Simulation summary

DFT-PBEsol run on body-centered cubic V finished: mean linear thermal expansion coefficient at 300 K = 8.124 10⁻⁶/K, mean Grüneisen parameter at 300 K = 1.538, heat capacity at constant pressure at 300 K = 24.59 J/(mol K), entropy at 298.15 K = 30.01 J/(mol K); vs expt.: linear thermal expansion coefficient = 8.3 10⁻⁶/K (286 to 373 K), Grüneisen parameter = 1.3, heat capacity = 25.4 J/(mol K), standard entropy = 28.91 J/(mol K) (bcc, 298.15 K)
DFT (LDA) run on cubic Li2S finished: mean linear thermal expansion coefficient at 300 K = 20.32 10⁻⁶/K, mean Grüneisen parameter at 300 K = 1.191, heat capacity at constant pressure at 300 K = 62.82 J/(mol K), entropy at 298.15 K = 56.67 J/(mol K); vs expt.: standard entropy = 15 cal/(mol K) (298 K)
PET-OMAD-S (machine-learned potential) run on zinc-blende BeSe finished: mean linear thermal expansion coefficient at 300 K = 7.080 10⁻⁶/K, mean Grüneisen parameter at 300 K = 0.831, heat capacity at constant pressure at 300 K = 39.68 J/(mol K), entropy at 298.15 K = 43.84 J/(mol K)
PET-OMAD-S (machine-learned potential) run on HfZr3C4 (space group Pm-3m) finished: mean linear thermal expansion coefficient at 300 K = 4.615 10⁻⁶/K, mean Grüneisen parameter at 300 K = 1.246, heat capacity at constant pressure at 300 K = 153.28 J/(mol K), entropy at 298.15 K = 145.04 J/(mol K)
PET-OMAD-S (machine-learned potential) run on Be3HgTe4 (space group P-43m) finished: mean linear thermal expansion coefficient at 300 K = 9.546 10⁻⁶/K, mean Grüneisen parameter at 300 K = 1.067, heat capacity at constant pressure at 300 K = 177.92 J/(mol K), entropy at 298.15 K = 266.64 J/(mol K)
PET-OMAD-S (machine-learned potential) run on AlGa3Sb4 (space group P-43m) finished: mean linear thermal expansion coefficient at 300 K = 6.223 10⁻⁶/K, mean Grüneisen parameter at 300 K = 0.662, heat capacity at constant pressure at 300 K = 189.28 J/(mol K), entropy at 298.15 K = 301.04 J/(mol K)
DFT-PBEsol run on rock-salt TiC (space group Fm-3m) finished: mean linear thermal expansion coefficient at 300 K = 5.452 10⁻⁶/K, mean Grüneisen parameter at 300 K = 1.544, heat capacity at constant pressure at 300 K = 34.16 J/(mol K), entropy at 298.15 K = 24.06 J/(mol K); vs expt.: linear thermal expansion coefficient = 7.4 10⁻⁶/K (fcc), heat capacity = 8.04 cal/(mol K) (293 K), standard entropy = 24.2 J/(mol K) (298 K)
DFT-PBEsol run on rock-salt HfC finished: mean linear thermal expansion coefficient at 300 K = 5.331 10⁻⁶/K, mean Grüneisen parameter at 300 K = 1.598, heat capacity at constant pressure at 300 K = 37.90 J/(mol K), entropy at 298.15 K = 38.80 J/(mol K); vs expt.: linear thermal expansion coefficient = 6.3 10⁻⁶/K (polycrystal, 298 to 1273 K), heat capacity = 37.5 J/(mol K) (298 K), standard entropy = 9.85 cal/(mol K) (298 K)
DFT-PBEsol run on ordered ScAs0.25P0.75 (space group Pm-3m, cubic) finished: mean linear thermal expansion coefficient at 300 K = 9.637 10⁻⁶/K, mean Grüneisen parameter at 300 K = 1.460, heat capacity at constant pressure at 300 K = 45.14 J/(mol K), entropy at 298.15 K = 49.06 J/(mol K)
DFT-PBEsol run on β-HgS finished: mean linear thermal expansion coefficient at 300 K = 2.549 10⁻⁶/K, mean Grüneisen parameter at 300 K = 0.302, heat capacity at constant pressure at 300 K = 47.00 J/(mol K), entropy at 298.15 K = 87.68 J/(mol K); vs expt.: linear thermal expansion coefficient = 7.7 10⁻⁶/K (zincblende, 300 K), heat capacity = 11.1 cal/(mol K) (black, 298 K), standard entropy = 19.9 cal/(mol K) (metacinnabar)
DFT-PBEsol run on Pd (space group Fm-3m, cubic), at 8 GPa finished: mean linear thermal expansion coefficient at 300 K = 8.464 10⁻⁶/K, mean Grüneisen parameter at 300 K = 2.127, heat capacity at constant pressure at 300 K = 25.25 J/(mol K), entropy at 298.15 K = 34.15 J/(mol K); vs expt.: Pd (Fm-3m) at ambient pressure: Grüneisen parameter = 2.3 (298 K), heat capacity = 26 J/(mol K) (298.15 K, evaluated compilation), standard entropy = 37.61 J/(mol K) (298 K); Pd (fcc, Fm-3m) at ambient pressure: linear thermal expansion coefficient = 11.76 10⁻⁶/K (293 K)
DFT (LDA) run on zinc-blende AlP finished: mean linear thermal expansion coefficient at 300 K = 2.718 10⁻⁶/K, mean Grüneisen parameter at 300 K = 0.432, heat capacity at constant pressure at 300 K = 41.14 J/(mol K), entropy at 298.15 K = 42.14 J/(mol K); vs expt.: linear thermal expansion coefficient = 4.5 10⁻⁶/K (300 K), heat capacity = 42.14 J/(mol K) (300 K, handbook value), standard entropy = 47 J/(mol K) (zinc blende, 298 K)
PET-OMAD-S (machine-learned potential) run on defect chalcopyrite CdGa2Te4 (space group I-4) finished: mean linear thermal expansion coefficient at 300 K = 9.857 10⁻⁶/K, mean Grüneisen parameter at 300 K = 0.662, heat capacity at constant pressure at 300 K = 169.89 J/(mol K), entropy at 298.15 K = 308.49 J/(mol K)
DFT-PBEsol run on face-centered cubic Au, at 6 GPa finished: mean linear thermal expansion coefficient at 300 K = 11.64 10⁻⁶/K, mean Grüneisen parameter at 300 K = 2.942, heat capacity at constant pressure at 300 K = 25.36 J/(mol K), entropy at 298.15 K = 45.79 J/(mol K); vs expt.: Au (Fm-3m) at ambient pressure: Grüneisen parameter = 2.97, heat capacity = 6.17 cal/(mol K), standard entropy = 11.4 cal/(mol K) (298 K, third-law calorimetry); Au (fcc, Fm-3m) at ambient pressure: linear thermal expansion coefficient = 14.2 10⁻⁶/K (293 K)
PET-OMAD-S (machine-learned potential) run on TaNb3 (space group Fm-3m) finished: mean linear thermal expansion coefficient at 300 K = 8.090 10⁻⁶/K, mean Grüneisen parameter at 300 K = 1.638, heat capacity at constant pressure at 300 K = 97.52 J/(mol K), entropy at 298.15 K = 156.08 J/(mol K)
DFT-PBEsol run on ordered NbAs1.5P0.5 (space group Cm, monoclinic) finished: mean linear thermal expansion coefficient at 300 K = 6.386 10⁻⁶/K, mean Grüneisen parameter at 300 K = 1.270, heat capacity at constant pressure at 300 K = 68.40 J/(mol K), entropy at 298.15 K = 79.77 J/(mol K)
DFT-PBEsol run on ordered In0.25Ga0.75Sb (space group P-43m, cubic) finished: mean linear thermal expansion coefficient at 300 K = 6.500 10⁻⁶/K, mean Grüneisen parameter at 300 K = 0.723, heat capacity at constant pressure at 300 K = 48.04 J/(mol K), entropy at 298.15 K = 80.50 J/(mol K)
PET-OMAD-S (machine-learned potential) run on antifluorite K2Se (space group Fm-3m) finished: mean linear thermal expansion coefficient at 300 K = 30.51 10⁻⁶/K, mean Grüneisen parameter at 300 K = 1.401, heat capacity at constant pressure at 300 K = 76.14 J/(mol K), entropy at 298.15 K = 135.72 J/(mol K)
PET-OMAD-S (machine-learned potential) run on rock-salt MgS, at 10 GPa finished: mean linear thermal expansion coefficient at 300 K = 16.24 10⁻⁶/K, mean Grüneisen parameter at 300 K = 2.308, heat capacity at constant pressure at 300 K = 44.58 J/(mol K), entropy at 298.15 K = 43.22 J/(mol K); vs expt.: MgS (Fm-3m) at ambient pressure: heat capacity = 45.6 J/(mol K) (298 K); MgS (cubic, Fm-3m) at ambient pressure: linear thermal expansion coefficient = 14.6 10⁻⁶/K; MgS (niningerite, Fm-3m) at ambient pressure: standard entropy = 50.3 J/(mol K) (298.15 K)
PET-OMAD-S (machine-learned potential) run on YScB4 (space group Pmmm, orthorhombic) finished: mean linear thermal expansion coefficient at 300 K = 6.679 10⁻⁶/K, mean Grüneisen parameter at 300 K = 1.258, heat capacity at constant pressure at 300 K = 103.68 J/(mol K), entropy at 298.15 K = 80.34 J/(mol K)
DFT-PBEsol run on ordered Cs0.75Rb0.25I (space group Pm-3m, cubic) finished: mean linear thermal expansion coefficient at 300 K = 40.24 10⁻⁶/K, mean Grüneisen parameter at 300 K = 1.623, heat capacity at constant pressure at 300 K = 52.54 J/(mol K), entropy at 298.15 K = 125.12 J/(mol K)
PET-OMAD-S (machine-learned potential) run on rock-salt SrS finished: mean linear thermal expansion coefficient at 300 K = 14.30 10⁻⁶/K, mean Grüneisen parameter at 300 K = 1.498, heat capacity at constant pressure at 300 K = 48.26 J/(mol K), entropy at 298.15 K = 69.02 J/(mol K); vs expt.: linear thermal expansion coefficient = 14 10⁻⁶/K (rock salt, 298 K), heat capacity = 48.7 J/(mol K) (298 K), standard entropy = 68.2 J/(mol K) (298.15 K, evaluated compilation)
PET-OMAD-S (machine-learned potential) run on rock-salt YS (space group Fm-3m), at 1 GPa finished: mean linear thermal expansion coefficient at 300 K = 10.79 10⁻⁶/K, mean Grüneisen parameter at 300 K = 1.746, heat capacity at constant pressure at 300 K = 46.22 J/(mol K), entropy at 298.15 K = 58.76 J/(mol K)
DFT-PBEsol run on CuIr (space group P4/mmm, tetragonal) finished: mean linear thermal expansion coefficient at 300 K = 10.28 10⁻⁶/K, mean Grüneisen parameter at 300 K = 2.460, heat capacity at constant pressure at 300 K = 50.60 J/(mol K), entropy at 298.15 K = 73.36 J/(mol K)
PET-OMAD-S (machine-learned potential) run on KF (space group Fm-3m, cubic) finished: mean linear thermal expansion coefficient at 300 K = 38.14 10⁻⁶/K, mean Grüneisen parameter at 300 K = 1.712, heat capacity at constant pressure at 300 K = 50.18 J/(mol K), entropy at 298.15 K = 68.24 J/(mol K); vs expt.: linear thermal expansion coefficient = 31.7 10⁻⁶/K (295 K, compiled room-temperature measurements), Grüneisen parameter = 1.45 (298 K, thermal expansion), heat capacity = 50 J/(mol K) (298 K), standard entropy = 66.57 J/(mol K) (298 K)
DFT-PBEsol run on B2 ScAg (space group Pm-3m, cubic) finished: mean linear thermal expansion coefficient at 300 K = 13.50 10⁻⁶/K, mean Grüneisen parameter at 300 K = 1.754, heat capacity at constant pressure at 300 K = 50.42 J/(mol K), entropy at 298.15 K = 84.18 J/(mol K)
DFT-PBEsol run on rock-salt ScN (space group Fm-3m) finished: mean linear thermal expansion coefficient at 300 K = 7.637 10⁻⁶/K, mean Grüneisen parameter at 300 K = 1.752, heat capacity at constant pressure at 300 K = 38.16 J/(mol K), entropy at 298.15 K = 29.90 J/(mol K); vs expt.: linear thermal expansion coefficient = 8.4 10⁻⁶/K (face-centred cubic, 293 to 1343 K), heat capacity = 37 J/(mol K), standard entropy = 29.7 J/(mol K) (298.15 K)
DFT-PBEsol run on fluorite-type HgF2 (remark: doubtful) finished: mean linear thermal expansion coefficient at 300 K = 23.25 10⁻⁶/K, mean Grüneisen parameter at 300 K = 2.662, heat capacity at constant pressure at 300 K = 72.99 J/(mol K)
PET-OMAD-S (machine-learned potential) run on YPbS2 (space group P4/mmm, tetragonal) finished: mean linear thermal expansion coefficient at 300 K = 14.76 10⁻⁶/K, mean Grüneisen parameter at 300 K = 1.939, heat capacity at constant pressure at 300 K = 97.40 J/(mol K), entropy at 298.15 K = 151.36 J/(mol K)
DFT-PBEsol run on NaLiS (space group F-43m, cubic) finished: mean linear thermal expansion coefficient at 300 K = 28.05 10⁻⁶/K, heat capacity at constant pressure at 300 K = 70.56 J/(mol K), entropy at 298.15 K = 82.89 J/(mol K)
DFT-PBEsol run on Nb4Fe4Sb3As (space group P-43m, cubic) finished: mean linear thermal expansion coefficient at 300 K = 6.586 10⁻⁶/K, mean Grüneisen parameter at 300 K = 1.630, heat capacity at constant pressure at 300 K = 275.6 J/(mol K), entropy at 298.15 K = 326.5 J/(mol K), birefringence (extraordinary less ordinary index) = 0.000
PET-OMAD-S (machine-learned potential) run on face-centered cubic Ir, at 12 GPa finished: mean linear thermal expansion coefficient at 300 K = 5.165 10⁻⁶/K, mean Grüneisen parameter at 300 K = 2.245, heat capacity at constant pressure at 300 K = 23.95 J/(mol K), entropy at 298.15 K = 32.54 J/(mol K); vs expt.: Ir (Fm-3m) at ambient pressure: heat capacity = 26 J/(mol K) (285 to 373 K, mean over the range); Ir (close-packed, Fm-3m) at ambient pressure: Grüneisen parameter = 2.4; Ir (fcc, Fm-3m) at ambient pressure: linear thermal expansion coefficient = 6.84 10⁻⁶/K, standard entropy = 8.48 cal/(mol K) (298 K)